r²SCAN gives Y₂PtSi (Amm2) a spectral width of the hyperbolic regime of 0.03 eV and a ⟨ε2^inter⟩ (800–2500 nm) of 30.
r2SCAN with HSE06 band edges gives N on S's site in RbIn5S8 (C2/m) (site 4i at 0.08 0 0.63, in the growth that favours it most) a defect formation energy at mid-gap of 2.67 eV.
r²SCAN predicts that Ra₂AcBiO₆ (R3̄) has a band-gap shift per unit pressure of 45.6 meV/GPa, a calculated bandgap volume deformation potential αV of -4.89 eV, a calculated volume deformation potential of the minimum direct band gap of -7.23 eV and a K of 107 GPa.
r2SCAN+rVV10 gives a PtSe₂(0001) (P3̄m1)/CaAg(001) (Cmcm) junction a work of separation (WoS) of 1.28 J m⁻², a closest atomic contact across the interface of 2.64 Å and a V_CPD of 1.80 eV.
r²SCAN gives Sr₅Nb₄O₁₅ (P3̄c1) a mean on-site force constant Φii of Sr of 106 N/m, a mean on-site force constant Φii of Nb of 523 N/m and a mean on-site force constant Φii of O of 195 N/m.
Meep, on r2SCAN+rVV10 predicts that VW₇ (Im3̄m) has a polarization extinction ratio (PER) of the wire grid at 248 nm of 38.2 dB and a transmittance of the wire-grid polariser at a wavelength of 248 nm of 47 %.
r2SCAN+rVV10 gives Cs₃Dy₃ZrS₈ (R3̄m) an electron mass m* in the basal (ab) plane of 0.56 m0 and an electron effective mass me* along the c direction of 0.90 m0.
r2SCAN+rVV10 gives Y₂Te₂S (Ibam) (600 K) a force from third-order IFCs as % of that from second-order IFCs at classical thermal displacements of 25, a Γ_4ph as a percentage of Γ_total for heat-carrying phonons of 23 and a coherence contribution to lattice thermal conductivity in percent of 21.
rev-vdW-DF2 gives Zr₂PtS₆ (P3̄m1) a bulk modulus B0 of 42 GPa.
r2SCAN+rVV10 gives KCuTiTeSe₂ (Cmcm) a cell volume per atom of 24.6 Å^3/atom.
r²SCAN gives RuNiMgGa (F-43m) a lowest Γ-point phonon frequency excluding acoustic modes (imaginary reported as negative) of 191.8 cm-1, a total EPC strength λ of 0.125 and an electron mean free path (EMFP) at 300 K of 21.23 nm.
r²SCAN gives MnCu₆Ga (P6̄m2) an electronic density of states at the Fermi level N(EF) of 0.29 per eV per atom.
GGA-PBEsol predicts that ordered KI₀.₇₅Cl₀.₂₅ (Pm3̄m) has an electron band mass of 0.35 m0.
r²SCAN gives CePd₂Al₃ (P6/mmm) (remark: One compound that might be among its lowest competing phases, CePdAl (from the Materials Project, space group Pmmn, with 42 atoms in its primitive cell), went uncalculated, so the energy above the hull may be too low) an energy above the convex hull of 0.0 meV/atom.
r2SCAN+rVV10 gives PbGa2NpCl8 (P2/m) an energy above the convex hull of 188 meV/atom, a cohesive energy (E_coh) of 3.54 eV/atom, a density ρ of 3.92 g/cm3 and a ΔEf with SOC of -1.458 eV/atom.
r2SCAN with hybrid band edges gives the a-Ta₀.₆Ca₀.₄O₁.₉–GaN interface (remark: a learned potential made the glass) a hole injection barrier of 1.324 eV.
r2SCAN+rVV10 gives amorphous Zr₀.₅₄La₀.₃₈Ba₀.₀₈O₁.₇₃ (remark: a learned potential made the glass; this method failed its lab check; its conductivities tend to be low) a vibrational thermal conductivity at 100 K in the Allen–Feldman model of 0.414 W/mK, a vibrational thermal conductivity at 150 K in the Allen–Feldman model of 0.562 W/mK, a vibrational thermal conductivity at 200 K in the Allen–Feldman model of 0.663 W/mK, a vibrational thermal conductivity at 250 K in the Allen–Feldman model of 0.731 W/mK, a vibrational thermal conductivity at 400 K in the Allen–Feldman model of 0.833 W/mK and a vibrational thermal conductivity at 500 K in the Allen–Feldman model of 0.862 W/mK.
r2SCAN+U shifted to the HSE06 gap gives InMoO4 (P-3m1) a photon energy hν at the 1 per micron onset of direct absorption of 4.19 eV, a calculated energy difference ΔE (absorption onset minus band gap) of 0.11 eV, a photon energy hν at the 10 per micron onset of direct absorption of 4.26 eV, an optical absorption coefficient for vertical transitions at a wavelength of 589 nm of 0.00 per μm and an ideal PCE at 0.5 μm absorber thickness (direct transitions only) of 0.0 %.
r²SCAN gives MgGa₉Al₂ (P6/mmm) a PDOS(EF) of gallium 4s orbitals per eV per atom of Ga of 0.12, a PDOS(EF) of gallium 4p orbitals per eV per atom of Ga of 0.31 and a PDOS(EF) of aluminum 3p orbitals per eV per atom of Al of 0.25.
r2SCAN shifted to the HSE06 gap predicts that Ba₉Y₂Si₆O₂₄ (R3̄) has a photon energy hν at the 1 per micron onset of direct absorption of 6.48 eV, a calculated energy difference ΔE (absorption onset minus band gap) of 0.20 eV, a photon energy hν at the 10 per micron onset of direct absorption of 6.90 eV, an optical absorption coefficient for vertical transitions at a wavelength of 589 nm of 0.00 per μm and an ideal PCE at 0.5 μm absorber thickness (direct transitions only) of 0.0 %.
PBEsol + SOC gives Ca₃Ir₄Si₄ (I4̄3m) a λe-ph of 0.58, a relative contribution of the three lowest phonon branches to λ of 17 %, a critical temperature for superconductivity of 2.5 K, a superconducting Tc from anisotropic theory of 2.5 K, a Tc (McMillan) of 3.0 K and a superconducting transition temperature from the Allen–Dynes formula of 3.0 K.
r2SCAN+U predicts that Tl₂CdUBr₈ (P2/m) has a Tl 6s PDOS per atom integrated over occupied states of 2.0, a Tl 6s-band center vs. VBM (occupied states) of -3.56 eV, a Tl 6p PDOS per atom integrated over occupied states of 0.8, a Cd 4d PDOS per atom integrated over occupied states of 10, a Cd 4d-band center vs. VBM (occupied states) of -7.62 eV and a U 6d PDOS per atom integrated over occupied states of 2.2.
r²SCAN gives ZrAgCd2 (P4/mmm) (on the lattice of ZrAgIn2) an average nearest-neighbor distance of 3.062 Å and a mean bond length between the Cd site and its 12 nearest neighbours of 3.087 Å.
r²SCAN predicts that Mg6Zn2Sn (Immm) has a Bader volume averaged over Mg sites of 9.4 Å^3, a Bader volume averaged over Zn sites of 38.9 Å^3 and a Bader volume averaged over Sn sites of 54.2 Å^3.